Crystal; Symmetry; Case; Theory; Remark; Result; expt.
Cu1 S2 Y1; Pnma, no. 62; selenium-on-sulfur substitution (4-fold site), 1/16 substitution; BEEF-vdW; doubtful: it includes the strain energy of another functional's geometry; substitution energy 0.57 eV; -
Ir1 Si3 Y4; Pmm2, no. 25; -; DFT-r2SCAN; -; net spin moment (with spin-orbit coupling) 0.49 μB per formula unit; -
O1 S2 Y2; P21/c, no. 14; magnesium-on-yttrium substitution, 4e position (0.08, 0.14, 0.32), grown under conditions most conducive to this defect; r2SCAN with HSE06 band edges; further charges may be stable; "formation energy with Fermi level at valence band top (charge 0) 1.88 eV; formation energy with Fermi level at valence band top (charge -1) 2.33 eV"; -
Ga4 Pd1 Rh5; P4/mmm, no. 123; -; DFT-r2SCAN; -; "permittivity at 633 nm (ε1) -1.9; permittivity at 633 nm (ε2) 19"; -
CaLaAsTe; R3m; at 300 K; r2SCAN+rVV10; -; "cubic forces at classical thermal displacements percent of harmonic 18; four phonon percent of heat carrying phonons scattering 8; tunnelling percent of conductivity 1"; -
Am2 O6 Pu1; P-3m1, no. 164; -; DFT-r2SCAN; -; calculated band gap 0.00 eV; -
K1 Sc4 Te8 Tl1; C2/m, no. 12; -; DFT-PBEsol; -; volume 33.2 Å³/atom; -
γ-Si3N4; Fd-3m, no. 227; neutral missing nitrogen atom, nitrogen-rich environment; DFT-r2SCAN; -; "unrelaxed formation energy 5.91 eV; change of net moment 1 μB"; -
Sm1 Te2 Tl1; R-3m, no. 166; -; r2SCAN+rVV10; -; "electrons per atom (filled shells, Tl 6s) 1.9; band centre from the valence band top (filled shells, Tl 6s) -5.36 eV; electrons per atom (filled shells, Tl 6p) 1.0; electrons per atom (filled shells, Sm 5d) 1.9; electrons per atom (filled shells, Te 5s) 1.7; band centre from the valence band top (filled shells, Te 5s) -11.16 eV"; -
La1 Ni1 O2; P4/mmm, no. 123; uniaxial strain ε = +2.4% along [001]; PBEsol+DMFT; -; "largest lasting moment of a d shell in the paramagnet 0.779 μB; largest instantaneous moment of a d shell 1.086 μB"; -
Ca1 O10 Si4 Sn1; P4/ncc, no. 130; -; DFT-r2SCAN; -; "field gradient Vzz (Ca) -0.86 ×10²¹ V/m²; field gradient's asymmetry (Ca) 0.00; quadrupole coupling size (Ca) 0.852 MHz; highest NQR line (Ca) 0.182 MHz; field gradient Vzz (Sn) -7.43 ×10²¹ V/m²; field gradient's asymmetry (Sn) 0.00"; -
scheelite-type EuWO4; -; at the r2SCAN geometry; r2SCAN with independent particles and HSE06's gap, where absorption reaches 1 per μm; -; calculated optical gap 1.73 eV; -
Li1 Mg8 Mn2 O15 Sc1 V3; Cm, no. 8; -; r2SCAN+U; -; "largest atomic moment 4.15 μB; magnetisation 0.00 T; lead of parallel spins over the best other order -136.2 meV per magnetic atom"; -
Ti5Pt6Zn; Immm; -; DFT-r2SCAN; metallic, and in good metals electrons carry most of the heat; "bulk over shear modulus 2.38; longitudinal sound speed 4.90 km/s; transverse sound speed 2.54 km/s; mean sound speed 2.85 km/s; Debye temperature 342 K; minimum lattice thermal conductivity 0.91 W/(m K)"; -
indium phosphide (110) (F-43m) deposited on tin selenide (100) (Pnma); -; -; r2SCAN+rVV10; -; "work of separation 0.44 J/m²; shortest distance across 2.67 Å; interface dipole 0.73 eV"; -
3C-SiC (110) with a ruthenium aluminide overlayer; -; -; DFT-r2SCAN; -; interface energy 1.82 J/m²; -
Ru1 Zn4 Zr1; F-43m, no. 216; -; DFT-r2SCAN; -; volume 14.4 Å³/atom; -
Ag1 Al2 Li1 Se4; I-4, no. 82; -; PBE0+SOC; -; calculated band gap 3.77 eV; -
La4 Mg1 Zn2; R-3m, no. 166; -; DFT-r2SCAN; -; "absorption of a small sphere in water (400 to 700 nm) 19 μm²/μm³; absorption of a small sphere in water (700 to 1350 nm) 5.8 μm²/μm³"; -
CdHg3Te4; I-42m; +6.75% shear strain between [001] and [110]; optPBE-vdW; without LO-TO splitting; top optical phonon 138 cm-1; -
Cu1 Ga3 Gd2; P3m1, no. 156; -; DFT-r2SCAN; -; "mean Bader basin volume (Gd) 18.3 Å³; mean Bader basin volume (Cu) 18.5 Å³; mean Bader basin volume (Ga) 22.0 Å³"; -
Nb2Sb2S7; Imm2; -; r2SCAN+rVV10; -; "mean Bader basin volume (Nb) 12.7 Å³; mean Bader basin volume (Sb) 27.2 Å³; mean Bader basin volume (S) 24.3 Å³"; -
scheelite-type RbIO4; -; missing oxygen atom; DFT-HSE06; further charges may be stable; "transition level above valence band (+1/0) 0.98 eV; transition level below conduction band (+1/0) 3.58 eV"; -
Ge1 Te4 V1; Cmc21, no. 36; -; r2SCAN+rVV10; -; "exfoliation energy 21.9 meV/Å²; exfoliation energy 77 meV/atom; layer ionisation energy 4.79 eV; layer electron affinity 4.19 eV"; -
Cl8 Li1 Na1 Tl2; I-4, no. 82; -; r2SCAN+rVV10 shifted to the HSE06 gap; -; "refractive index at 589 nm (across c) 2.03; refractive index at 589 nm (along c) 1.93"; -
Fe7 Mn2; P-3m1, no. 164; -; DFT-r2SCAN; -; shear modulus 51 GPa; -
Ge3 Y5; P63/mcm, no. 193; calculated at 300 K; DFT-r2SCAN; -; "median free path (heat carriers) 23 nm; median speed (heat carriers) 2.7 km/s; median lifetime (heat carriers) 8.8 ps"; -
C15 LaNi2; -; -; DFT-r2SCAN; -; volume 16.3 Å³/atom; volume = 15.86 Å³/atom (diffraction)
Cu2 Hg1 O4; I41/a, no. 88; indium-on-mercury substitution, μi fixed by the host's decomposition phases; r2SCAN with HSE06 band edges; further charges may be stable; formation energy with Fermi level in mid gap -0.54 eV; -
Au1 Ba6 N1 Pt2; R3, no. 146; -; DFT-r2SCAN; -; "field gradient Vzz (N) -0.36 ×10²¹ V/m²; field gradient's asymmetry (N) 0.00; quadrupole coupling size (N) 0.180 MHz; highest NQR line (N) 0.135 MHz"; -
a-(La0.58Al0.42)2O3; -; -; r2SCAN+rVV10; a learned potential made the glass; density 5.14 g/cm³; -
Cl7 Na3 Pa1; Cm, no. 8; -; r2SCAN+rVV10; -; energy of formation -2.18 eV/atom; -